Simulation summary

Formula & Space group & Case & Method & Remark & Result & measured \\
\hline
LaP$_5$O$_{14}$ & No. 14 & at 300 K & r2SCAN meta-GGA & - & frequency below which heat is carried in 100 nm grains (90%) 481 cm-1 & - \\
PdPtSb & No. 129 & - & r2SCAN meta-GGA & - & interband ε2 (3 eV) 11; interband ε2 (5 eV) 7.7 & - \\
Bi2NiSnO6 & P21/c & - & HSE06 hybrid DFT & - & calculated band gap 3.79 eV & - \\
B$_2$S$_3$ & No. 167 & - & HSE06 hybrid DFT & - & calculated least direct gap 2.15 eV; calculated band gap with spin-orbit coupling 2.11 eV & B2S3 (phase not stated): band gap 3.7 eV \\
BiScO$_3$ & No. 62 & - & r2SCAN meta-GGA & - & rms displacement at 298 K (O, a) 0.091 Å; rms displacement at 298 K (O, b) 0.095 Å; rms displacement at 298 K (O, c) 0.087 Å & - \\
(20$\bar{1}$)-oriented SiO$_2$ surface & No. 5 & - & r²SCAN+rVV10 & - & surface ionization energy 8.62 eV & SiO2 (amorphous): surface ionisation energy 9.4 eV \\
Cu$_6$SnTeS$_8$ & No. 216 & - & MACE-MPA-0 (machine-learned potential) & - & bulk modulus 35 GPa & - \\
vertical PtSSe/WSeS heterostructure of monolayers & - & - & r²SCAN+rVV10 with HSE06 band edges & this method failed a lab check: barrier for holes & hole barrier from the lower sheet into the upper 0.119 eV & - \\
PbCdSnS3 & P3m1 & (11-20) surface, 6.0 Å film & PBEsol+D3 & - & surface ionization energy 4.83 eV & - \\
BaAu$_2$SnS$_4$ & No. 20 & N$_\text{S}$, site 8c at 0.22 0.32 0.01 & HSE06 hybrid DFT & further charges may be stable & transition level above valence band (0/-1) 0.23 eV; transition level below conduction band (0/-1) 1.24 eV & - \\
RuCoCuAl & No. 99 & +4.5% shear strain between [001] and [110] & vdW-DF & - & density of states within about 0.2 eV of the Fermi level 1.232 states/eV per atom; mean Fermi velocity 2.530 10⁵ m/s; spin polarisation near the Fermi level -35.61 %; largest spin moment on one atom 0.911 μB & - \\
Ca$_2$Ge$_7$O$_{16}$ & No. 117 & - & r2SCAN meta-GGA & - & distance to the next valence band 0.00 eV & - \\
Rb4SrGd2ThO8 & C2/m & - & an estimate of Ce³⁺'s light (r²SCAN+U ΔSCF and a learned potential's force constants, scaled to measurement) & - & estimated energy of Ce³⁺'s 5d-4f emission 2.02 eV & - \\
LaYPdZn & Amm2 & - & r2SCAN meta-GGA & - & energy of formation -0.57 eV/atom & - \\
niccolite (NiAs) & - & - & DFT (PBEsol) & - & shear modulus 53 GPa; Young's modulus 144 GPa & - \\
Zr$_3$Ti$_2$Rh$_3$ & No. 71 & - & r2SCAN meta-GGA & - & magnetisation 0.096 T; spin polarisation at Fermi level 4 % & - \\
ScIn2Se4 & R-3m & - & r²SCAN+rVV10 & - & elastic constant (C11) 64.5 GPa; elastic constant (C12) 24.3 GPa; elastic constant (C13) 21.5 GPa; elastic constant (C33) 55.7 GPa; elastic constant (C44) 1.6 GPa; elastic constant (C14) 0.6 GPa & - \\
SrCa$_2$LaAg$_4$ & No. 166 & - & r2SCAN meta-GGA & - & permittivity at 633 nm (ε1) 0.19; permittivity at 633 nm (ε2) 9.4 & - \\
zinc-blende ZnTe(100)/tetragonal SnO(001) heterointerface & - & - & r²SCAN+rVV10 with HSE06 band edges & - & valence offset (film less substrate) 0.191 eV; conduction offset (film less substrate) 1.98 eV & - \\
Tl$_4$GeSiSe$_6$ & No. 1 & - & r²SCAN+rVV10 & - & energy above hull 0.0 meV/atom; cohesive energy 3.36 eV/atom; density 6.70 g/cm³; formation energy with spin-orbit coupling -0.442 eV/atom & - \\
Be$_2$Nb & No. 191 & - & DFT-LDA & - & lowest optical phonon at the zone centre (negative if imaginary) 424.0 cm⁻¹ & - \\
BaAu$_2$Ga$_3$ & No. 12 & - & r2SCAN meta-GGA & - & nearest neighbours (Ga–Ga) 2.58 Å; nearest neighbours (Au–Ga) 2.60 Å; nearest neighbours (Ba–Ga) 3.37 Å & - \\
PbAs$_2$O$_4$ & No. 14 & at 600 K & r2SCAN meta-GGA & - & frequency below which heat is carried in 100 nm grains (50%) 29 cm-1; frequency below which heat is carried in 100 nm grains (90%) 627 cm-1 & - \\
Fe$_3$P & No. 82 & - & r2SCAN meta-GGA & - & electrons per atom (filled shells, Fe 3d) 6.8; band centre from the Fermi level (filled shells, Fe 3d) -2.83 eV; electrons per atom (filled shells, P 3p) 3.9; band centre from the Fermi level (filled shells, P 3p) -5.92 eV & - \\
K$_3$LiNp$_2$S$_6$ & No. 12 & - & r²SCAN+rVV10 & - & electron density of states mass 11 m_e; effective density of conduction states at 300 K 9e+20 per cm³; distance to the next conduction band of its spin 0.04 eV; hole mass 16 m_e; hole density of states mass 14 m_e; effective density of valence states at 300 K 1.4e+21 per cm³ & - \\
TiO2(B) & C2/m & Ta on Ti's site, site 4i at 0.1 0 0.21 & r²SCAN with HSE06 band edges & further charges may be stable & unpaired electrons (charge +1) 0.00; unpaired electrons (charge 0) 1 & - \\
ScZr$_3$Sn$_2$C$_2$ & No. 156 & - & PBEsol + SOC & - & plasma energy 4.0 eV; root mean square Fermi speed 0.54 ×10⁶ m/s; coupling weighted logarithmic mean phonon energy 21 meV; coupling weighted root mean square phonon energy 32 meV; lambda times mean square phonon energy 310 meV²; phonon energy below which half of lambda lies 22 meV & - \\
wolframite-type ScTaO$_4$ & - & v$_\text{Ta}^{0}$, Ta-rich & r2SCAN meta-GGA & - & unrelaxed formation energy 19.85 eV; change of net moment 1 μB & - \\
C2H8NO3P & P212121 & - & r²SCAN+rVV10 & - & gap slope with pressure 148 meV/GPa; calculated gap slope with log volume -3.09 eV; calculated least direct gap slope with log volume -3.43 eV; hydrostatic bulk modulus 20.9 GPa & - \\
VMnFe4Si2 & R-3m & - & r²SCAN + SOC & - & orbital moments (spins along c, V) 0.003 μB; orbital moments (spins along a, V) -0.002 μB & - \\
NbSi & No. 62 & - & r²SCAN-L & - & volume 15.4 Å³/atom & - \\
Cs$_7$Au$_5$O$_2$ & No. 71 & - & r2SCAN meta-GGA & - & mean phonon frequency (Cs) 55 cm-1; mean phonon frequency (Au) 44 cm-1; mean phonon frequency (O) 318 cm-1 & - \\